Computed values

[r²SCAN] Mn₄GaSiC₂ in P6̄m2, #187: mean Bader basin volume (Mn) = 9.4 Å³, mean Bader basin volume (Ga) = 15.8 Å³, mean Bader basin volume (Si) = 15.1 Å³, mean Bader basin volume (C) = 9.1 Å³
[r2SCAN+U] CaAgCoF₆ in Pca2₁, #29: formation energy = -2.65 eV/atom
[r2SCAN+U] Sr2MnSi2O7 in P-421m: highest phonon frequency = 1064 cm-1, highest longitudinal phonon frequency at gamma = 1061 cm-1, mean phonon frequency = 410 cm-1, Debye temperature of the mean phonon frequency = 786 K, widest phonon gap = 169 cm-1, zero point energy = 76.2 meV/atom
[r2SCAN+rVV10] a-Hf₀.₅₁La₀.₃₇Zr₀.₁₂O₀.₈N₀.₆₈ (remark: a learned potential made the glass): Cahill-Pohl minimum thermal conductivity at 300 K = 0.78 W/(m K), Cahill-Pohl minimum thermal conductivity at high temperature = 0.85 W/(m K), longitudinal speed of sound = 4.60 km/s, transverse speed of sound = 2.35 km/s
[PBEsol+DMFT at 600 K with a fixed double counting] Ti₄Cr₂AlSn in Pmmm, #47: magnetic ions' share of the states at the poorer edge of the gap by DMFT, taken as 0 if there is no gap or a wide band sets it = 0.00 %
[r2SCAN+rVV10] Rb2Se5 in P212121, (100) surface, ending in half a plane of Se over Rb, from the bulk band edges: surface electron affinity = 3.51 eV
[G0W0 from r2SCAN] cubic LAO in Pm3̄m, #221: computed band gap by G0W0 = 5.32 eV; vs experiment: LaAlO3 (R-3c): band gap 5.6 eV (single crystal, optical measurement)
[r2SCAN with HSE06 band edges] ZnBe₃Se₄ in P4̄3m, #215, v_Zn center, optimal growth conditions for forming the defect (remark: further charges may be stable): formation energy with Fermi level in mid gap = 0.35 eV
[r2SCAN+rVV10] Pb₃Sn in P4̄m2, #115: net magnetic moment = 0.00 μB/atom
[r2SCAN+rVV10] C₁₈H₂₂N₂O₆ in C2, #5: elastic constant (C11) = 16.2 GPa, elastic constant (C12) = 8.6 GPa, elastic constant (C13) = 9.8 GPa, elastic constant (C22) = 14.9 GPa, elastic constant (C23) = 8.5 GPa, elastic constant (C33) = 29.4 GPa
[r²SCAN] TaNb4C4N in C2/m: net magnetic moment = 0.00 μB/atom
[HSE06] Ag2ZnSiO4 in Pc: electronic permittivity = 3.60, refractive index = 1.90, birefringence = 0.014, reflectance below the gap = 0.096, electronic polarisability = 11.5 Å³ per formula unit
[r²SCAN] RuZn₁₃ in C2/m, #12: states at the Fermi level per eV per atom of its element (Ru 4d) = 0.60, states at the Fermi level per eV per atom of its element (Zn 3d) = 0.006
[r²SCAN] Mg₂TiNbN₄ in P2/m, #10: unscreened plasma energy of free electrons = 4.08 eV, least unscreened plasma energy over polarisations = 2.84 eV, lowest plasmon = 1.48 eV, interband onset = 2.00 eV, width of clear window above plasmon = 0.52 eV, sunlight absorbed by an opaque piece = 62 %
[r2SCAN+rVV10] a-Ga₁₉Ge₂₅Te₁₀Se₄₆ (at.%) (remark: a learned potential made the glass): density = 4.87 g/cm³
[r²SCAN] Ti₃GeO₈ in C222, #21: largest Pockels coefficient = 6.55 pm/V, largest n3r = 82.3 pm/V, largest n3r over the permittivity along the field = 2.88 pm/V
[HSE06] SmCuP₂ in I4/mmm, #139, conduction electrons: Seebeck coefficient at 900 K (doping 1e+18 per cm³) = -7 μV/K, Seebeck coefficient at 900 K (doping 1e+19 per cm³) = -7 μV/K, Seebeck coefficient at 900 K (doping 1e+20 per cm³) = -6 μV/K, Seebeck coefficient at 900 K (doping 1e+21 per cm³) = 1 μV/K
[r²SCAN] La₄Ti₃O₁₂ in P1̄, #2: volume = 13.1 Å³/atom; vs experiment: La4Ti3O12 (R-3): volume 12.33 Å³/atom (diffraction)
[r²SCAN] Sc3Ni4Ge2Si2 in Immm: plasma frequency = 2.63 eV, rms Fermi velocity = 2.72 ×10⁵ m/s, resistivity times mean free path = 21.8 ×10⁻¹⁶ Ω m², lowest plasma frequency = 1.93 eV, highest plasma frequency = 3.13 eV, resistivity times mean free path along best axis = 17.2 ×10⁻¹⁶ Ω m²
[r²SCAN] BaAu₆Zn₁₂ in R3̄m, #166: permittivity at 633 nm (ε1) = -13, permittivity at 633 nm (ε2) = 24
[r²SCAN] ZrIr₆Al₅ in Cmmm, #65: absorption of a small sphere in water (400 to 700 nm) = 14 μm²/μm³, absorption of a small sphere in water (700 to 1350 nm) = 5.5 μm²/μm³
[r2SCAN+rVV10] Er₆IrI₁₀ in P1̄, #2, 193Ir nuclear gamma resonance (NGR) spectrum: isomer shift against Ir metal (Ir) = 3.41 mm/s
[LDA] Li₂BaSnO₄ in I4̄2m, #121: volume = 13.4 Å³/atom
[r2SCAN+rVV10] BaMg₂Bi₂ in Fddd, #70: mean electron effective mass = 0.30 m_e
[r²SCAN] tetragonal calcium titanate in I4/mcm, #140: energy above hull = 18 meV/atom, cohesive energy = 6.49 eV/atom, density = 4.04 g/cm³; vs experiment: CaTiO3 (perovskite, Pnma): density 4.03 g/cm³ (293 K)
[r2SCAN + SOC] HgGeSe in Pmn21 (remark: The undoped crystal's own electrons and holes change the coefficient by 10 μV/K or more up to 10¹⁹ per cm³ at 600 K and up to 10²⁰ at 900 K, and the second set's often at heavier doping and lower temperature too. Those values, of which some even have their sign reversed, hang on the gap, and on giving electrons and holes the same relaxation time. r2SCAN usually makes a gap too narrow. HSE06 gives these bands a gap of 0.45 eV): undoped Seebeck coefficient (300 K) = -212 μV/K, undoped Seebeck coefficient (600 K) = -127 μV/K, undoped Seebeck coefficient (900 K) = -105 μV/K
[r2SCAN+rVV10 with HSE06 band edges] NbSeCl₃ in P2/c, #13, O_Cl center, at (0.25, 0.05, 0.8), Wyckoff 4g, synthesis conditions most conducive to this defect: formation energy with Fermi level at valence band top (charge +1) = 1.06 eV, formation energy with Fermi level at valence band top (charge 0) = 1.27 eV, formation energy with Fermi level at valence band top (charge -1) = 2.44 eV
[r²SCAN] RbAgHfSe3 in Cmcm: bulk modulus = 35 GPa
[HSE06] alpha-quartz silica, S_O–Ge_Si pair (remark: Ge_Si–S_O(+3) may not be converged; the host may rearrange around Ge_Si–S_O(+3)): metastable transition level above valence band (+3/+2) = 0.61 eV, metastable transition level below conduction band (+3/+2) = 7.17 eV
[r2SCAN+rVV10] Ca₂AsP in R3m, #160: hole mass (in the ab plane) = 0.61 m_e, hole mass (along c) = 0.54 m_e
[r²SCAN] BaCa₄Si₃ in P4/mmm, #123: absorption of a small sphere in water (400 to 700 nm) = 13 μm²/μm³, absorption of a small sphere in water (700 to 1350 nm) = 4.2 μm²/μm³
[r2SCAN with HSE06 band edges] magnesite (magnesium carbonate) in R3̄c, #167, Oᵢ center (remark: further charges may be stable): unpaired electrons (charge +1) = 1, unpaired electrons (charge 0) = 0.00, unpaired electrons (charge -2) = 0.00